DFT results

Task: estimate the r²SCAN result for a random alloy of ZrV0.25Mn0.75P in Pnma.
Answer: mean sizes of spin moments in atomic spheres (Zr) 0.13 μB, mean sizes of spin moments in atomic spheres (Mn) 2.75 μB and mean sizes of spin moments in atomic spheres (V) 0.36 μB

Task: estimate the GW (G0W0 from PBE) result for cubic MgTe₄Zn₃ in P4̄3m (+1.5% isotropic strain within the (110) plane).
Answer: calculated band gap 2.0 eV
When unstrained MgTe4Zn3 (alloy, F-43m) is measured, the band gap is 2.4 eV (UV-vis-NIR transmittance).

Q: What does r2SCAN+rVV10 give for tetragonal BiCuSbSr in P4/nmm?
A: The density is 7.43 g/cm³.

Task: estimate the r2SCAN+rVV10 shifted to the HSE06 gap result for monoclinic Ba₆Bi₃Sb in P2₁/c.
Answer: calculated onset above band gap 0.15 eV, onset of direct absorption at 10 per μm 1.74 eV, direct absorption at 589 nm 28 per μm and efficiency of an ideal solar cell 0.5 μm thick by direct absorption 27.9 %

Q: What does r²SCAN give for orthorhombic CaGe₃La in Cmcm?
A: The absorption of a small sphere in water (400 to 700 nm) is 14 μm²/μm³ and the absorption of a small sphere in water (700 to 1350 nm) is 6.9 μm²/μm³.

Task: estimate the r2SCAN+rVV10 shifted to the HSE06 gap result for triclinic C₂₆H₃₂Cd₂N₆O₁₂ in P1̄.
Answer: onset of direct absorption at 1 per μm 4.68 eV, calculated onset above band gap 0.03 eV, onset of direct absorption at 10 per μm 4.72 eV, direct absorption at 589 nm 0.00 per μm and efficiency of an ideal solar cell 0.5 μm thick by direct absorption 0.0 %

Q: What does HSE06 with spin–orbit coupling give for p-type carriers in hexagonal AsClHg₃S₄ in P6₃mc?
A: The highest power factor over relaxation time (600 K) is 20 ×10¹⁰ W/(m K² s) and the highest power factor over relaxation time (900 K) is 26 ×10¹⁰ W/(m K² s).

Q: What does r2SCAN+rVV10 with HSE06 band edges give for the point defect N_Se in monoclinic Al₄Se₇Sn in Pc (Wyck. 2a, frac. coords. 0.21 0.24 0.93) (remark: further charges may be stable)?
A: The transition level above valence band (0/-1) is 0.60 eV and the transition level below conduction band (0/-1) is 2.61 eV.

Task: estimate the r2SCAN+rVV10 result for amorphous Si:H (57 at.% Si and 43 at.% H, density 1.769 g/cm³) (remark: a learned potential made the glass).
Answer: harmonic heat capacity (100 K) 0.348 J/(g K), harmonic heat capacity (150 K) 0.534 J/(g K), harmonic heat capacity (200 K) 0.696 J/(g K), harmonic heat capacity (250 K) 0.826 J/(g K), harmonic heat capacity (300 K) 0.925 J/(g K) and harmonic heat capacity (400 K) 1.06 J/(g K)

Q: What does HSE06 give for trigonal GeMoSi in P3₂12 (+0.75% isotropic strain within the (112̄0) plane)?
A: The calculated band gap is 0.5 eV.

Q: What does PET-OMat-S (machine-learned potential) give for orthorhombic AsBi₄Ga₃In₂ in Imm2 (remark: without LO-TO splitting)?
A: The top optical phonon is 187 cm-1.

Task: estimate the r²SCAN result for orthorhombic MnPRu in Pnma.
Answer: energy of formation -0.7 eV/atom

Q: What does r²SCAN give for tetragonal Ca₂CuZn in P4/mmm?
A: The colour CIELAB (L*) is 75, the colour CIELAB (a*) is 10, the colour CIELAB (b*) is 8 and the colour CIELAB (C*) is 13.

Task: estimate the SG4 result for cubic LiLuPdSn in F4̄3m.
Answer: hole mass (harmonic mean over directions) 0.232 m_e, shear modulus (Hill average) 55.87 GPa, Young's modulus (Hill average) 140.6 GPa, elastic constant C11 141.4 GPa and elastic constant C12 74.50 GPa

Q: What does r2SCAN+U give for triclinic CoNa₄O₄(110) in P1̄ (Na-terminated, with O beneath, from the bulk band edges)?
A: The surface ionization energy is 4.2 eV.

Task: estimate the r2SCAN with HSE06 band edges result for the point defect Baᵢ in beta-BaF₆Zr (under the most favorable growth conditions for the defect) (remark: further charges may be stable).
Answer: formation energy with Fermi level in mid gap -0.20 eV

Q: What does r²SCAN give for Li2SrZn2Ge2 in R-3m?
A: The field gradient Vzz (Li) is -0.02 ×10²¹ V/m², the field gradient Vzz (Sr) is -0.74 ×10²¹ V/m², the field gradient's asymmetry (Sr) is 0.00, the quadrupole coupling size (Sr) is 5.44 MHz, the highest NQR line (Sr) is 0.907 MHz and the field gradient Vzz (Zn) is 9.51 ×10²¹ V/m².

Q: What does r²SCAN give for tetragonal CaGaPRh₂ in I4mm?
A: The reflectance (450 nm) is 42 %, the reflectance (550 nm) is 46 %, the reflectance (633 nm) is 52 % and the reflectance (650 nm) is 52 %.

Task: estimate the PBEsol+U result for Zn2SSe in P3m1.
Answer: calculated band gap 1.8 eV

Task: estimate the r²SCAN result for orthorhombic Be₂Se₃Zn(100) in Imm2.
Answer: surface energy 0.5 J/m2

Task: estimate the r2SCAN+rVV10 with HSE06 band edges result for R3m BaTiO3(11-20) on P21/c LaVO4(010).
Answer: valence offset (film less substrate) 0.96 eV and conduction offset (film less substrate) -0.50 eV

Task: estimate the HSE06 result for the point defect V_Ba in orthorhombic BaBe₂O₇Si₂ in Pmn2₁ (remark: further charges may be stable).
Answer: transition level above valence band (+1/-1) 0.91 eV, transition level below conduction band (+1/-1) 6.72 eV, transition level above valence band (-1/-2) 1.27 eV and transition level below conduction band (-1/-2) 6.36 eV

Task: estimate the r2SCAN+rVV10 with HSE06 band edges result for the point defect F_Te in orthorhombic SbScTe₃ in Pnma (4c lattice site at (0.49, 0.25, 0.62) in reduced coordinates).
Answer: transition level above valence band (+1/-1) 0.81 eV and transition level below conduction band (+1/-1) 0.35 eV

Q: What does HSE06 give for monoclinic C₈H₉NO₆ in Pc?
A: The calculated band gap is 4.1 eV.

Task: estimate the r²SCAN result for cubic CRh₃Y(110) in Pm3̄m (terminated by half a plane of Rh, with YRhC beneath).
Answer: tensile surface stress averaged over directions 2.1 N/m

Task: estimate the r²SCAN result for rhombohedral Ca₃N₈Ta₃V in R3̄m.
Answer: energy of formation -1.3 eV/atom

Q: What does r²SCAN give for tetragonal AgAlMg₄ in I422?
A: The colour CIELAB (L*) is 92, the colour CIELAB (a*) is 0.00, the colour CIELAB (b*) is 1 and the colour CIELAB (C*) is 1.

Q: What does PBEsol+DMFT at 600 K with a fixed double counting, paramagnetic give for orthorhombic CoDy₆Te₂ in Amm2 (remark: 4f levels left out; 4f moments left out)?
A: The paramagnet's gap by DMFT is 0.0 eV, the mass enhancement by DMFT is 1.04, the electronic heat capacity coefficient γ by DMFT, per formula unit is 24.3 mJ/(mol K²), the largest instantaneous local moment along one axis by DMFT is 1.46 μB and the paramagnet's largest lasting local moment along one axis by DMFT is 0.15 μB.

Q: What does r²SCAN give for tetragonal Ca₂Rh₄SbSn₃ in P4̄m2?
A: The calculated band gap is 0.0 eV.

Q: What does HSE06 give for CaY2Te4 in P2/m?
A: The lattice thermal conductivity in its best direction at 300 K by the Boltzmann equation in HSE06 is 3.93 W/(m K).

Q: What does r2SCAN+U, for one domain at 0 K give for cubic MgMo₂O₄ in Fd3̄m?
A: The size of the longitudinal piezoelectric coefficient d along c is 0.0 pC/N.

Task: estimate the r²SCAN result for monoclinic CuLa₂O₆Pt in P2₁/m.
Answer: energy of formation -2.3 eV/atom